DFT results

At the DFT-r2SCAN level, Cu3Ni3Te8 [R-3m] shows an energy above hull (E_hull) of 41 meV/atom, a cohesive energy of 3.26 eV per atom, a total density of states (TDOS) at E_F of 0.62 per eV per atom, an unrenormalized Sommerfeld coefficient γ_0 of 20.4 mJ/(mol K²), a ρ_calc of 7.17 g cm⁻³ and a formation enthalpy with spin-orbit coupling of -0.133 eV per atom. At the DFT-r2SCAN level, orthorhombic rhodium gallium antimonide Rh4GaSb [Cmcm] shows an energy above hull (E_hull) of 37 meV/atom, a cohesive energy of 4.92 eV per atom, a total density of states (TDOS) at E_F of 0.70 per eV per atom, an unrenormalized Sommerfeld coefficient γ_0 of 9.84 mJ/(mol K²), a ρ_calc of 11.24 g cm⁻³ and a formation enthalpy with spin-orbit coupling of -0.389 eV per atom. At the DFT-r2SCAN level, tetragonal Ba-La-Mg compound BaLa2Mg3 [P4/mmm] shows an energy above hull (E_hull) of 29 meV/atom, a cohesive energy of 2.59 eV per atom, a total density of states (TDOS) at E_F of 0.93 per eV per atom, an unrenormalized Sommerfeld coefficient γ_0 of 13.14 mJ/(mol K²) and a ρ_calc of 3.90 g cm⁻³. At the DFT-r2SCAN level, Sc4Mg [I4/mmm] shows an energy above hull (E_hull) of 27 meV/atom, a cohesive energy of 3.55 eV per atom, a total density of states (TDOS) at E_F of 0.64 per eV per atom, an unrenormalized Sommerfeld coefficient γ_0 of 7.60 mJ/(mol K²) and a ρ_calc of 2.75 g cm⁻³. At the DFT-r2SCAN level, orthorhombic Zr-Ag compound ZrAg4 [Pnma] shows an energy above hull (E_hull) of 14 meV/atom, a cohesive energy of 3.47 eV per atom, a total density of states (TDOS) at E_F of 0.43 per eV per atom, an unrenormalized Sommerfeld coefficient γ_0 of 5.10 mJ/(mol K²) and a ρ_calc of 9.64 g cm⁻³. At the DFT-r2SCAN level, rhombohedral CuGePS [R3m] shows an energy above hull (E_hull) of 0.0 meV/atom, a cohesive energy of 3.82 eV per atom, a total density of states (TDOS) at E_F of 0.02 per eV per atom, an unrenormalized Sommerfeld coefficient γ_0 of 0.20 mJ/(mol K²) and a ρ_calc of 4.42 g cm⁻³. At the DFT-r2SCAN level, MnRhAs [P4/nmm] shows an energy above hull (E_hull) of 167 meV/atom, a cohesive energy of 4.20 eV per atom, a total density of states (TDOS) at E_F of 0.38 per eV per atom, an unrenormalized Sommerfeld coefficient γ_0 of 2.67 mJ/(mol K²) and a ρ_calc of 9.18 g cm⁻³. At the DFT-r2SCAN level, tetragonal chromium nitride Cr8N [P42/mnm] shows an energy above hull (E_hull) of 104 meV/atom, a cohesive energy of 3.72 eV per atom, a total density of states (TDOS) at E_F of 0.47 per eV per atom, an unrenormalized Sommerfeld coefficient γ_0 of 9.90 mJ/(mol K²) and a ρ_calc of 6.52 g cm⁻³. At the DFT-r2SCAN level, Pr3Ni6Si2 [Im-3m] shows an energy above hull (E_hull) of 55 meV/atom, a total density of states (TDOS) at E_F of 0.42 per eV per atom, an unrenormalized Sommerfeld coefficient γ_0 of 10.9 mJ/(mol K²) and a ρ_calc of 7.72 g cm⁻³. At the DFT-r2SCAN level, orthorhombic erbium nickel boride Er2Ni3B6 [Cmmm] shows an energy above hull (E_hull) of 0.0 meV/atom, a total density of states (TDOS) at E_F of 0.33 per eV per atom, an unrenormalized Sommerfeld coefficient γ_0 of 8.5 mJ/(mol K²), a ρ_calc of 8.47 g cm⁻³ and a M_tot (excl. 4f) of 0.52 μB per formula unit. At the DFT-r2SCAN level, tetragonal AcRuSiH [P4/nmm] shows an energy above hull (E_hull) of 0.0 meV/atom, a cohesive energy of 5.03 eV per atom, a total density of states (TDOS) at E_F of 0.26 per eV per atom, an unrenormalized Sommerfeld coefficient γ_0 of 2.48 mJ/(mol K²), a ρ_calc of 8.02 g cm⁻³ and a formation enthalpy with spin-orbit coupling of -0.825 eV per atom. At the DFT-r2SCAN level, orthorhombic thorium cobalt germanide ThCoGe [Cmcm] shows an energy above hull (E_hull) of 39 meV/atom, a cohesive energy of 5.42 eV per atom, a total density of states (TDOS) at E_F of 0.63 per eV per atom, an unrenormalized Sommerfeld coefficient γ_0 of 4.44 mJ/(mol K²), a ρ_calc of 10.09 g cm⁻³ and a formation enthalpy with spin-orbit coupling of -0.579 eV per atom. At the DFT-r2SCAN level, orthorhombic Ca-Co-Ga compound CaCoGa3 [Pnma] shows an energy above hull (E_hull) of 75 meV/atom, a cohesive energy of 3.43 eV per atom, a total density of states (TDOS) at E_F of 0.53 per eV per atom, an unrenormalized Sommerfeld coefficient γ_0 of 6.20 mJ/(mol K²) and a ρ_calc of 5.82 g cm⁻³. According to r2SCAN+U, delafossite CoPdO2 [R-3m] has an energy above hull (E_hull) of 0.0 meV/atom, a total density of states (TDOS) at E_F of 0.12 per eV per atom, an unrenormalized Sommerfeld coefficient γ_0 of 1.12 mJ/(mol K²) and a ρ_calc of 7.99 g cm⁻³. Measurements on CoPdO2 (R-3m) find a Sommerfeld coefficient of 1.28 mJ/(mol K²). At the DFT-r2SCAN level, monoclinic nickel hafnium sulfide NiHf4S8 [C2/m] shows an energy above hull (E_hull) of 62 meV/atom, a cohesive energy of 5.74 eV per atom, a total density of states (TDOS) at E_F of 0.25 per eV per atom, an unrenormalized Sommerfeld coefficient γ_0 of 7.8 mJ/(mol K²), a ρ_calc of 6.59 g cm⁻³ and a formation enthalpy with spin-orbit coupling of -1.601 eV per atom. At the DFT-r2SCAN level, tetragonal silver selenide Ag8Se [I4/mmm] shows an energy above hull (E_hull) of 40 meV/atom, a cohesive energy of 2.84 eV per atom, a total density of states (TDOS) at E_F of 0.22 per eV per atom, an unrenormalized Sommerfeld coefficient γ_0 of 4.68 mJ/(mol K²) and a ρ_calc of 9.76 g cm⁻³.